BaAu2GeSe2S2 (space group C2) | DFT-HSE06 | electronic contribution to the dielectric constant: 6.33 | refractive index (RI): 2.52 | double refraction: 0.274 | below-bandgap Fresnel reflectance: 0.186 | high-frequency polarizability α∞: 31.8 Å³ per formula unit
Ag2MgGeS4 (space group Pmn21) | r2SCAN+rVV10 | formation energy per atom: -0.6 eV/atom
CaV0.75Rh0.25O3 (space group Pnma, #62), random mixed crystal | r2SCAN+U | mean nearest-neighbour V–O distance: 1.92 Å | mean nearest-neighbour Rh–O distance: 2.02 Å
Hg2In3 (space group I-43d, #220) | DFT-r2SCAN | ωp,mid/ωp,max (principal values): 1 | solar absorption efficiency of a flat surface: 17 % | visible light transmittance of a film 10 nm thick: 20 % | localised surface plasmon Q factor (−ε1/ε2) for 633 nm light: 1.60 | reflectance at 633 nm: 83 % | difference in reflectivity between polarization directions at a wavelength of 633 nm: 0 points
wolframite-type magnesium wolframate (space group P2/c, #13) | DFT-r2SCAN | cell volume per atom: 11 Å^3/atom [lab value: volume 11.00 Å³/atom (diffraction)]
RbNaMg3O4 (space group Cm, #8) | ensemble Monte Carlo (on r2SCAN's valleys corrected by HSE06) (remark: still rising where the simulation ends) | peak drift velocity vp of electrons at 600 K: 1.545 10⁷ cm/s
Ge2TeSe (space group R3m, #160), N substitutional on Se (N_Se), in the growth that favours it most | r2SCAN+rVV10 with HSE06 band edges | formation energy in the 0 charge state with the Fermi level at the valence band maximum: 2.13 eV | formation energy in the -1 charge state with the Fermi level at the valence band maximum: 2.14 eV
Zr2TaPt (space group P4/mmm, #123) | DFT-r2SCAN | Bader partial charge averaged over Zr sites: 1.24 e | Bader partial charge averaged over Ta sites: -0.74 e | Bader partial charge averaged over Pt sites: -1.73 e
BiSb3Se6 (space group Pm) | HSE06+D3(BJ) | calculated min. direct gap: 0.208 eV
MgZn4S5 (space group I-4) | DD-RSH-CAM with spin-orbit coupling | offset of the lowest direct gap above the band gap calculated with DD-RSH-CAM: 0.00 eV
Fr2PaTe3 (space group C2/m, #12) | r2SCAN+rVV10 | cell volume per atom: 46 Å^3/atom
a-(In0.72Ga0.28)2O3 | r2SCAN+rVV10 (remark: a learned potential made the glass) | volumetric mass density: 6.415 g/cc | Young's modulus: 103.184 GPa | cation coordination number (mean): 5.258 | average bond length d_avg: 2.086 Å | formation energy per atom: -1.830 eV/atom